First-principles data

- RbLiFe2O4 (#182): r2SCAN+U maximum on-site magnetic moment 3.67 μB, magnetization 0.00 T, lowest energy among non-FM spin configurations, referenced to FM -315 meV per magnetic atom
- Sr3In (Pnma): DFT (r2SCAN) (remark: the magnetic order is undecided) maximum on-site magnetic moment 0.08 μB, magnetization 0.06 T, magnitude of the spin polarisation of the Fermi-level density of states 83 %
- TaFe2As3 (Pmn21): r2SCAN+rVV10 maximum on-site magnetic moment 2.60 μB, magnetization 0.10 T, magnitude of the spin polarisation of the Fermi-level density of states 0.00 %, lowest energy among non-FM spin configurations, referenced to FM -113 meV per magnetic atom
- In2V3Cl8 (#186): r2SCAN+rVV10 (remark: the magnetic order is undecided) maximum on-site magnetic moment 2.43 μB, magnetization 0.00 T, lowest energy among non-FM spin configurations, referenced to FM -39 meV per magnetic atom
- Fe2PdSb6 (#58): r2SCAN+rVV10 maximum on-site magnetic moment 1.39 μB, magnetization 0.00 T, magnitude of the spin polarisation of the Fermi-level density of states 0.00 %, lowest energy among non-FM spin configurations, referenced to FM -31 meV per magnetic atom
- Ca2Mo3O8 (#2): r2SCAN+U+rVV10 maximum on-site magnetic moment 1.08 μB, magnetization 0.13 T
- Mg8V5O16 (P1): DFT (r2SCAN) maximum on-site magnetic moment 1.46 μB, magnetization 0.04 T, lowest energy among non-FM spin configurations, referenced to FM -16 meV per magnetic atom
- BiIn2O5 (#15): DFT (r2SCAN) (remark: the magnetic order is undecided) maximum on-site magnetic moment 0.10 μB, magnetization 0.05 T, magnitude of the spin polarisation of the Fermi-level density of states 29 %, lowest energy among non-FM spin configurations, referenced to FM 0.0 meV per magnetic atom
- NaLa2Th2B (#164): DFT (r2SCAN) (remark: the magnetic order is undecided) maximum on-site magnetic moment 0.10 μB, magnetization 0.05 T, magnitude of the spin polarisation of the Fermi-level density of states 10 %
- Ra3SrV2W2O12 (#148): hybrid DFT (HSE06) maximum on-site magnetic moment 1.99 μB, magnetization 0.00 T, lowest energy among non-FM spin configurations, referenced to FM -85 meV per magnetic atom
- Ca2CoSi2O7 (P-421m): r2SCAN+U maximum on-site magnetic moment 2.50 μB, magnetization 0.00 T, lowest energy among non-FM spin configurations, referenced to FM -3 meV per magnetic atom; vs experimental value: ordered moment 3.1 μB (for Co, give or take 0.2, at 2 K, by neutron diffraction, on a single crystal)
- Zn3CoTe5 (#4): r2SCAN+rVV10 maximum on-site magnetic moment 2.27 μB, magnetization 0.01 T, magnitude of the spin polarisation of the Fermi-level density of states 92 %, lowest energy among non-FM spin configurations, referenced to FM -62 meV per magnetic atom
- Fe2ZnGa5 (P42/m): DFT (r2SCAN) maximum on-site magnetic moment 1.66 μB, magnetization 0.00 T, lowest energy among non-FM spin configurations, referenced to FM -15 meV per magnetic atom
- V2Be17 (#166): DFT (r2SCAN) maximum on-site magnetic moment 1.26 μB, magnetization 0.00 T, magnitude of the spin polarisation of the Fermi-level density of states 0.00 %, lowest energy among non-FM spin configurations, referenced to FM -78 meV per magnetic atom
- 4H-BaRhO3 (#194): DFT (r2SCAN) maximum on-site magnetic moment 0.53 μB, magnetization 0.17 T, magnitude of the spin polarisation of the Fermi-level density of states 98 %, lowest energy among non-FM spin configurations, referenced to FM 17 meV per magnetic atom
- Sc2Zr3Ge4 (#62): DFT (r2SCAN) (remark: the magnetic order is undecided) maximum on-site magnetic moment 0.20 μB, magnetization 0.08 T, magnitude of the spin polarisation of the Fermi-level density of states 11 %, lowest energy among non-FM spin configurations, referenced to FM 4 meV per magnetic atom